{"compound": "Zr2Ta3Ga4", "space_group": "#14", "method": "r2SCAN meta-GGA", "states at the Fermi level [per eV per atom]": 0.49}
{"compound": "antifluorite Be2B", "method": "r²SCANh", "formation energy [eV per atom]": 0.08, "experimental value": "formation enthalpy -16.7 kcal/mol (298 K)"}
{"compound": "Cs2U2PuTe6", "space_group": "#12", "method": "r²SCAN+rVV10", "formation energy [eV per atom]": -1.26}
{"compound": "La4SiGeBr4", "space_group": "#10", "system": "[100]–[010] shear strain: +1.2%", "method": "rev-vdW-DF2", "remark": "doubtful", "mean electron effective mass [electron masses]": 0.33}
{"compound": "hexagonal CdTe(10-10)", "system": "CdTe termination above CdTe, from the bulk band edges", "method": "r²SCAN+rVV10", "surface electron affinity [eV]": 4.32, "experimental value": "CdTe (F-43m): surface electron affinity 4.28 eV"}
{"compound": "MgNi3Sn2", "space_group": "#191", "method": "r2SCAN meta-GGA", "wavelength (dip in reflectance) [nm]": 390, "reflectance (dip in reflectance) [%]": 34}
{"compound": "SrZnAsF", "space_group": "P4/nmm", "system": "O on As's site, in the growth that favours it most", "method": "r²SCAN with HSE06 band edges", "remark": "further charges may be stable", "formation energy with Fermi level at valence band top (charge +1) [eV]": 0.95, "formation energy with Fermi level at valence band top (charge 0) [eV]": 1.98, "formation energy with Fermi level at valence band top (charge -1) [eV]": 2.92}
{"compound": "Ti2O(PO4)2", "space_group": "#2", "system": "T/K = 300", "method": "r2SCAN meta-GGA", "median speed (heat carriers) [km/s]": 2.8}
{"compound": "Sc2MgPt4Ga", "space_group": "#166", "method": "r2SCAN meta-GGA", "states at Fermi level with spin-orbit coupling [per eV per atom]": 0.44}
{"compound": "CsDyCdSe3", "space_group": "#63", "system": "T/K = 600", "method": "r²SCAN+rVV10", "median speed (heat carriers along the worst direction) [km/s]": 0.83, "median lifetime (heat carriers along the worst direction) [ps]": 6.1}
{"compound": "Ti6Fe5Ru", "space_group": "#71", "method": "r2SCAN meta-GGA", "permittivity at 633 nm (ε1)": 22, "permittivity at 633 nm (ε2)": 36}
{"compound": "LiRu2Si", "space_group": "#225", "method": "HSE06 hybrid DFT", "lowest optical phonon at the zone centre (negative if imaginary) [cm⁻¹]": 163.9}
{"compound": "Sc2CoCu2", "space_group": "I4/mmm", "method": "r2SCAN meta-GGA", "mean Bader charge (Sc) [e]": 1.46, "mean Bader charge (Co) [e]": -1.54, "mean Bader charge (Cu) [e]": -0.69}
{"compound": "V2IrGe", "space_group": "#11", "method": "r2SCAN meta-GGA", "largest spin moment within a sphere [μB]": 1.12}
{"compound": "CaCuP", "space_group": "P63/mmc", "system": "Mg on Cu's site, in the growth that favours it most", "method": "r²SCAN with HSE06 band edges", "formation energy with Fermi level in mid gap [eV]": 1.36}
{"compound": "HfCrNb2C4", "space_group": "#12", "system": "↑↓↑↓ spin stacking of (010) planes", "method": "r2SCAN meta-GGA", "remark": "doubtful: it includes the strain energy of another functional's geometry", "energy relative to the ferromagnetic start [meV per Cr atom]": 28.38}